Computed values

Formula & Space group & lab value & Functional & Result \\
\hline
Ni$_{2}$RuW & P4/mmm & - & MS-B86bl & volume 12.5 Å³/atom \\
BiSb3Te6 & R3m & BiSb3Te6 (alloy, R-3m): band gap = 0.17 eV (FTIR absorption edge) & HSE06 & calculated band gap 0.59 eV \\